First-principles data

Within HSE06, monoclinic cadmium vanadium oxide (CdV2O6) (C2/m, monoclinic) is found to have a calculated direct band gap of 4.15 eV and a calculated band-gap energy (incl. SOC) of 4.14 eV.
monoclinic silver manganese fluoride (Ag2MnF5) (C2/c, monoclinic) was studied in r²SCAN+U, where its calculated direct band gap equals 1.92 eV.
monoclinic VCl2F (C2/m, monoclinic) was studied in HSE06, where its calculated direct band gap equals 2.71 eV.
In the lab, NiMoO4 (C2/m) shows a smallest direct gap of 2.99 eV (single crystal, 295 K, optical absorption). α-NiMoO4 was studied in HSE06, where its calculated direct band gap equals 4.16 eV.
Within HSE06, orthorhombic cesium silver telluride (CsAgTe) (Pmma, orthorhombic) is found to have a calculated direct band gap of 2.19 eV.
RaSr2(PO4)2 (R-3m) was studied in HSE06, where its calculated direct band gap equals 7.31 eV, its calculated band-gap energy (incl. SOC) equals 6.96 eV and its calculated direct band gap with SOC equals 7.31 eV.
trigonal thallium titanium fluoride (Tl2TiF6) (P-3m1, trigonal) was studied in HSE06, where its calculated direct band gap equals 5.23 eV.
monoclinic Na4PbSi2S6 (C2, monoclinic) was studied in r2SCAN, where its calculated direct band gap equals 3.03 eV and its calculated band-gap energy (incl. SOC) equals 2.16 eV.
Within HSE06, tetragonal copper gallium tin sulfide (CuGaSnS4) (I-4, tetragonal) is found to have a calculated direct band gap of 2.09 eV, a calculated band-gap energy (incl. SOC) of 2.09 eV and a calculated direct band gap with SOC of 2.09 eV.
monoclinic PtSeO3 (P2_1/m, monoclinic) was studied in HSE06, where its calculated direct band gap equals 3.49 eV, its calculated band-gap energy (incl. SOC) equals 3.17 eV and its calculated direct band gap with SOC equals 3.32 eV.
Experimentally, Mn3TeO6 (R-3) has a density of 5.19 g/cm³ (Mg3TeO6 type, pycnometry). rhombohedral Mn3TeO6 (R-3, rhombohedral) was studied in HSE06, where its calculated direct band gap equals 2.69 eV, its density equals 5.33 g/cm³ and its energy relative to competing phases equals 17 meV atom⁻¹.
tetragonal lead bismuth chromium oxide (PbBiCrO4) (P4_2/m, tetragonal) was studied in HSE06, where its calculated direct band gap equals 2.06 eV.